Computed values

Q: What does r²SCAN give for Ni5Pd2Pt2 (#12)?
A: The energy above hull is 31 meV/atom, the cohesive energy is 4.81 eV/atom, the states at Fermi level is 1.09 per eV per atom, the unenhanced Sommerfeld coefficient is 23.13 mJ/(mol K²), the density is 12.97 g/cm³ and the formation energy with spin-orbit coupling is -0.042 eV/atom.

Task: estimate the r²SCAN result for Ca2Mg3Cu4 (C2/m).
Answer: energy above hull 61 meV/atom, cohesive energy 2.83 eV/atom, states at Fermi level 0.37 per eV per atom, unenhanced Sommerfeld coefficient 7.92 mJ/(mol K²) and density 3.80 g/cm³

Q: What does r²SCAN give for Ba2In6Ge3 (P-62m)?
A: The energy above hull is 129 meV/atom, the cohesive energy is 3.04 eV/atom, the states at Fermi level is 0.46 per eV per atom, the unenhanced Sommerfeld coefficient is 11.9 mJ/(mol K²) and the density is 6.29 g/cm³.

Q: What does r²SCAN give for Ba2Pd5Sn4 (#69)?
A: The energy above hull is 51 meV/atom, the cohesive energy is 4.09 eV/atom, the states at Fermi level is 0.59 per eV per atom, the unenhanced Sommerfeld coefficient is 15.4 mJ/(mol K²), the density is 7.87 g/cm³ and the formation energy with spin-orbit coupling is -0.669 eV/atom.

Q: What does r²SCAN give for Cu8In3Sn (#156)?
A: The energy above hull is 51 meV/atom, the cohesive energy is 3.45 eV/atom, the states at Fermi level is 0.21 per eV per atom, the unenhanced Sommerfeld coefficient is 6.0 mJ/(mol K²), the density is 9.05 g/cm³ and the formation energy with spin-orbit coupling is 0.020 eV/atom.

Q: What does r²SCAN give for Y5ScRh6 (#65)?
A: The energy above hull is 19 meV/atom, the cohesive energy is 5.66 eV/atom, the states at Fermi level is 0.40 per eV per atom, the unenhanced Sommerfeld coefficient is 11.4 mJ/(mol K²) and the density is 7.91 g/cm³.

Q: What does r²SCAN give for CuAu3 (#139)?
A: The energy above hull is 17 meV/atom, the cohesive energy is 3.56 eV/atom, the states at Fermi level is 0.26 per eV per atom, the unenhanced Sommerfeld coefficient is 2.48 mJ/(mol K²), the density is 16.83 g/cm³ and the formation energy with spin-orbit coupling is -0.029 eV/atom.
As measured, CuAu3 (phase not stated) has a formation enthalpy of -16.1 kJ/mol (298 K).

Q: What does r²SCAN give for Fe7Sn8 (P2/m)?
A: The energy above hull is 129 meV/atom, the cohesive energy is 3.79 eV/atom, the states at Fermi level is 0.42 per eV per atom, the unenhanced Sommerfeld coefficient is 15.0 mJ/(mol K²), the density is 8.05 g/cm³ and the formation energy with spin-orbit coupling is 0.131 eV/atom.

Q: What does r2SCAN+rVV10 give for VTe2 (#12)?
A: The energy above hull is 99 meV/atom, the cohesive energy is 3.76 eV/atom, the states at Fermi level is 0.47 per eV per atom, the unenhanced Sommerfeld coefficient is 3.36 mJ/(mol K²), the density is 6.55 g/cm³ and the formation energy with spin-orbit coupling is -0.446 eV/atom.

Q: What does r²SCAN give for Fe2Pt9In (#123)?
A: The energy above hull is 0.0 meV/atom, the cohesive energy is 5.58 eV/atom, the states at Fermi level is 0.68 per eV per atom, the unenhanced Sommerfeld coefficient is 19.2 mJ/(mol K²), the density is 18.08 g/cm³ and the formation energy with spin-orbit coupling is -0.319 eV/atom.

Q: What does r²SCAN give for Fe5O7 (C2/m)?
A: The energy above hull is 131 meV/atom, the cohesive energy is 5.13 eV/atom, the states at Fermi level is 0.28 per eV per atom, the unenhanced Sommerfeld coefficient is 7.8 mJ/(mol K²) and the density is 5.70 g/cm³.

Task: estimate the r²SCAN result for Ba3Ga2Al2 (Immm).
Answer: energy above hull 51 meV/atom, cohesive energy 3.09 eV/atom, states at Fermi level 0.82 per eV per atom, unenhanced Sommerfeld coefficient 13.44 mJ/(mol K²) and density 4.25 g/cm³

Task: estimate the r²SCAN result for Cr2CoRh9 (#123).
Answer: energy above hull 13 meV/atom, cohesive energy 5.15 eV/atom, states at Fermi level 0.88 per eV per atom, unenhanced Sommerfeld coefficient 25.0 mJ/(mol K²) and density 11.19 g/cm³

Q: What does r²SCAN give for La4Ir2Zn (Cm)?
A: The energy above hull is 51 meV/atom, the cohesive energy is 5.09 eV/atom, the states at Fermi level is 0.74 per eV per atom, the unenhanced Sommerfeld coefficient is 12.18 mJ/(mol K²), the density is 8.28 g/cm³ and the formation energy with spin-orbit coupling is -0.582 eV/atom.

Task: estimate the r²SCAN result for VPd2Pt5 (#55).
Answer: energy above hull 33 meV/atom, cohesive energy 5.43 eV/atom, states at Fermi level 0.96 per eV per atom, unenhanced Sommerfeld coefficient 18.08 mJ/(mol K²), density 17.27 g/cm³ and formation energy with spin-orbit coupling -0.266 eV/atom

Q: What does r²SCAN give for Ca2Zn2Ga (#15)?
A: The energy above hull is 29 meV/atom, the cohesive energy is 2.37 eV/atom, the states at Fermi level is 0.34 per eV per atom, the unenhanced Sommerfeld coefficient is 4.05 mJ/(mol K²) and the density is 4.19 g/cm³.

Q: What does r²SCAN give for ThTiPt4Al2 (#166)?
A: The energy above hull is 0.0 meV/atom, the cohesive energy is 6.24 eV/atom, the states at Fermi level is 0.34 per eV per atom, the unenhanced Sommerfeld coefficient is 6.40 mJ/(mol K²), the density is 13.08 g/cm³ and the formation energy with spin-orbit coupling is -1.160 eV/atom.

Q: What does r²SCAN give for PdPt4S8 (#166)?
A: The energy above hull is 89 meV/atom, the cohesive energy is 4.26 eV/atom, the states at Fermi level is 0.13 per eV per atom, the unenhanced Sommerfeld coefficient is 3.9 mJ/(mol K²), the density is 7.43 g/cm³ and the formation energy with spin-orbit coupling is -0.379 eV/atom.

Task: estimate the r2SCAN+rVV10 result for La6IrSe5 (#12).
Answer: energy above hull 0.0 meV/atom, cohesive energy 5.91 eV/atom, states at Fermi level 0.57 per eV per atom, unenhanced Sommerfeld coefficient 16.2 mJ/(mol K²), density 6.95 g/cm³ and formation energy with spin-orbit coupling -2.030 eV/atom

Task: estimate the r²SCAN result for Y2Ta4Ga3N3 (#15).
Answer: energy above hull 118 meV/atom, cohesive energy 6.20 eV/atom, states at Fermi level 0.32 per eV per atom, unenhanced Sommerfeld coefficient 9.0 mJ/(mol K²), density 10.56 g/cm³ and formation energy with spin-orbit coupling -0.950 eV/atom

Q: What does r²SCAN give for TaRuSi (Ima2)?
A: The energy above hull is 28 meV/atom, the cohesive energy is 6.99 eV/atom, the states at Fermi level is 0.58 per eV per atom, the unenhanced Sommerfeld coefficient is 4.14 mJ/(mol K²), the density is 11.82 g/cm³ and the formation energy with spin-orbit coupling is -0.681 eV/atom.
Experiment gives it a Sommerfeld coefficient of 7.86 mJ/(mol K²) (at low temperatures, from the heat capacity, on a polycrystal).

Task: estimate the r²SCAN result for Zr6TaIn5 (#65).
Answer: energy above hull 51 meV/atom, cohesive energy 4.84 eV/atom, states at Fermi level 0.62 per eV per atom, unenhanced Sommerfeld coefficient 17.6 mJ/(mol K²), density 8.29 g/cm³ and formation energy with spin-orbit coupling -0.332 eV/atom

Q: What does r²SCAN give for HfNi2Pt (P4/mmm)?
A: The energy above hull is 7 meV/atom, the cohesive energy is 6.08 eV/atom, the states at Fermi level is 0.18 per eV per atom, the unenhanced Sommerfeld coefficient is 1.68 mJ/(mol K²), the density is 14.73 g/cm³ and the formation energy with spin-orbit coupling is -0.741 eV/atom.

Q: What does r²SCAN give for La3Zn2In2 (#12)?
A: The energy above hull is 61 meV/atom, the cohesive energy is 3.28 eV/atom, the states at Fermi level is 0.87 per eV per atom, the unenhanced Sommerfeld coefficient is 14.35 mJ/(mol K²) and the density is 6.47 g/cm³.

Q: What does r²SCAN give for Ba2Ag5In3 (#72)?
A: The energy above hull is 39 meV/atom, the cohesive energy is 2.87 eV/atom, the states at Fermi level is 0.53 per eV per atom, the unenhanced Sommerfeld coefficient is 12.4 mJ/(mol K²) and the density is 7.30 g/cm³.

Q: What does r²SCAN give for Ta2Mo4Ga3C3 (#15)?
A: The energy above hull is 68 meV/atom, the cohesive energy is 6.10 eV/atom, the states at Fermi level is 0.62 per eV per atom, the unenhanced Sommerfeld coefficient is 17.4 mJ/(mol K²), the density is 10.11 g/cm³ and the formation energy with spin-orbit coupling is -0.278 eV/atom.

Task: estimate the r²SCAN result for Ag2In (#63).
Answer: energy above hull 5 meV/atom, cohesive energy 2.76 eV/atom, states at Fermi level 0.27 per eV per atom, unenhanced Sommerfeld coefficient 1.89 mJ/(mol K²) and density 9.67 g/cm³

Task: estimate the r²SCAN result for Zn2Ga5Al2 (#46).
Answer: energy above hull 99 meV/atom, cohesive energy 2.60 eV/atom, states at Fermi level 0.32 per eV per atom, unenhanced Sommerfeld coefficient 6.75 mJ/(mol K²) and density 5.61 g/cm³

Task: estimate the r²SCAN result for Ta5Nb2Ni6 (#166).
Answer: energy above hull 0.0 meV/atom, cohesive energy 6.46 eV/atom, states at Fermi level 1.04 per eV per atom, unenhanced Sommerfeld coefficient 31.9 mJ/(mol K²), density 12.92 g/cm³ and formation energy with spin-orbit coupling -0.266 eV/atom

Task: estimate the r²SCAN result for ZnGa6Al (C2/m).
Answer: energy above hull 94 meV/atom, cohesive energy 2.67 eV/atom, states at Fermi level 0.33 per eV per atom, unenhanced Sommerfeld coefficient 6.24 mJ/(mol K²) and density 5.93 g/cm³

Q: What does r²SCAN give for MgZrZnGa (#47)?
A: The energy above hull is 24 meV/atom, the cohesive energy is 3.33 eV/atom, the states at Fermi level is 0.35 per eV per atom, the unenhanced Sommerfeld coefficient is 3.24 mJ/(mol K²) and the density is 5.87 g/cm³.

Q: What does r²SCAN give for EuGdH4 (#123)?
A: The energy above hull is 18 meV/atom, the cohesive energy is 3.28 eV/atom, the states at Fermi level is 0.36 per eV per atom, the unenhanced Sommerfeld coefficient is 5.10 mJ/(mol K²) and the density is 6.48 g/cm³.